Computed values

DFT (LDA) predicts that Hf<sub>3</sub>S<sub>4</sub>Se<sub>2</sub> (space group P3m1, no. 156) has a direction-averaged hole mass m<sub>h</sub> (harmonic mean) of 0.287 m_e. DFT-r2SCAN gives orthorhombic tantalum(V) nitride a direction-averaged hole mass m<sub>h</sub> (harmonic mean) of 0.554 m_e. DFT (LDA) predicts that Ga4SeS3Te2 (space group Cm) has a direction-averaged hole mass m<sub>h</sub> (harmonic mean) of 0.469 m_e and a mixing enthalpy with respect to I41md Ga<sub>2</sub>Se<sub>2</sub>Te and I41md Ga<sub>2</sub>S<sub>2</sub>Te of 0.646 meV/atom. DFT-r2SCAN predicts that MgZn<sub>3</sub>Hg<sub>2</sub>Te<sub>6</sub> (space group C2, no. 5) (-1.6% equibiaxial strain in (001)) has a direction-averaged hole mass m<sub>h</sub> (harmonic mean) of 0.225 m_e, a strain energy E<sub>s</sub> of 2.740 meV/atom and a mean in-plane stress (negative in compression) of -0.863 GPa. WC predicts that RbPbRhF<sub>6</sub> (space group F-43m, no. 216) has a direction-averaged hole mass m<sub>h</sub> (harmonic mean) of 5.237 m_e. DFT (LDA) gives 3R-MoS2 (space group R3m) (+3% shear strain between [1-100] and [0001]) a direction-averaged hole mass m<sub>h</sub> (harmonic mean) of 0.653 m_e, a strain energy E<sub>s</sub> of 1.388 meV/atom and a shearing stress (τ) of 0.921 GPa. In experiments on unstrained MoS2 (2H, P63/mmc), the hole mass is 0.8 m_e (in the basal plane, 20 K, ARPES). SCAN+rVV10 predicts that Rh<sub>4</sub>Sb<sub>4</sub>SeS<sub>3</sub> (space group R3, no. 146) (+1.5% equibiaxial strain in (0001)) has a direction-averaged hole mass m<sub>h</sub> (harmonic mean) of 0.376 m_e. rVV10 gives C<sub>13</sub>H<sub>10</sub>N<sub>4</sub>O<sub>5</sub> (space group C2, no. 5) (remark: doubtful) a direction-averaged hole mass m<sub>h</sub> (harmonic mean) of 3.398 m_e. DFT-r2SCAN gives Cd<sub>3</sub>Zn<sub>4</sub>Se<sub>7</sub> (space group R3m, no. 160) a direction-averaged hole mass m<sub>h</sub> (harmonic mean) of 0.350 m_e. BEEF-vdW predicts that Ca<sub>2</sub>MnCl<sub>6</sub> (space group R-3, no. 148) (remark: doubtful) has a direction-averaged hole mass m<sub>h</sub> (harmonic mean) of 7.170 m_e. r2SCAN+D4 gives Sr<sub>2</sub>NaO<sub>2</sub>Br (space group R-3m, no. 166) (remark: doubtful) a direction-averaged hole mass m<sub>h</sub> (harmonic mean) of 4.611 m_e. HISS+SOC predicts that monoclinic InGaAl2P2Sb2 (space group No. 6) has a direction-averaged hole mass m<sub>h</sub> (harmonic mean) of 0.240 m_e, a VRH shear modulus G of 40.25 GPa, an E<sub>Hill</sub> of 101.4 GPa, a Γ-point frequency of the computational cell's topmost phonon branch of 447.1 cm⁻¹, a mixing enthalpy with respect to Pmc21 GaAlPSb and Pmc21 InAlPSb of 11.17 meV/atom and a Poisson's ratio from the Hill-averaged bulk and shear moduli of 0.260. DFT-PBEsol gives Cd<sub>3</sub>Zn<sub>5</sub>S<sub>4</sub>Se<sub>4</sub> (space group P3m1, no. 156) (external pressure of 2 GPa) a direction-averaged hole mass m<sub>h</sub> (harmonic mean) of 0.344 m_e. DFT (LDA) predicts that Rb<sub>5</sub>NaO<sub>2</sub>Te (space group P4/mmm, no. 123) (remark: doubtful) has a direction-averaged hole mass m<sub>h</sub> (harmonic mean) of 2.051 m_e. optB88-vdW predicts that LiAgAl<sub>2</sub>S<sub>4</sub> (space group I-4, no. 82) has a direction-averaged hole mass m<sub>h</sub> (harmonic mean) of 1.621 m_e. SG4 predicts that CaYAgS<sub>3</sub> (space group C2/m, no. 12) (remark: doubtful) has a direction-averaged hole mass m<sub>h</sub> (harmonic mean) of 0.413 m_e. DFT-HSE06 gives SrCrF6 (space group P312) a direction-averaged hole mass m<sub>h</sub> (harmonic mean) of 5.619 m_e and a maximum local spin moment of 1.734 μB. DFT-r2SCAN predicts that MgHg<sub>2</sub>S<sub>3</sub> (space group Cmc2<sub>1</sub>, no. 36) has a direction-averaged hole mass m<sub>h</sub> (harmonic mean) of 0.397 m_e. DFT-PBEsol gives potassium tetrachloroaurate(III) (space group P2<sub>1</sub>/c, no. 14) a direction-averaged hole mass m<sub>h</sub> (harmonic mean) of 2.621 m_e. DFT-PBEsol predicts that NaCdGaTe<sub>3</sub> (space group Cm, no. 8) has a direction-averaged hole mass m<sub>h</sub> (harmonic mean) of 0.861 m_e. DFT-r2SCAN predicts that AlInSi<sub>2</sub>O<sub>7</sub> (space group C2, no. 5) (remark: doubtful) has a direction-averaged hole mass m<sub>h</sub> (harmonic mean) of 2.297 m_e. DFT (LDA) predicts that LiYRhSb (space group F-43m, no. 216) has a direction-averaged hole mass m<sub>h</sub> (harmonic mean) of 0.297 m_e. SOGGA predicts that W4Se3STe4 (space group Cm) has a direction-averaged hole mass m<sub>h</sub> (harmonic mean) of 1.234 m_e. optB88-vdW predicts that LiVSe<sub>3</sub> (space group Cm, no. 8) has a direction-averaged hole mass m<sub>h</sub> (harmonic mean) of 1.240 m_e, a VRH shear modulus G of 8.36 GPa, an E<sub>Hill</sub> of 22.52 GPa, a Poisson's ratio from the Hill-averaged bulk and shear moduli of 0.348 and a longitudinal wave velocity of the polycrystalline aggregate of 3.034 km/s.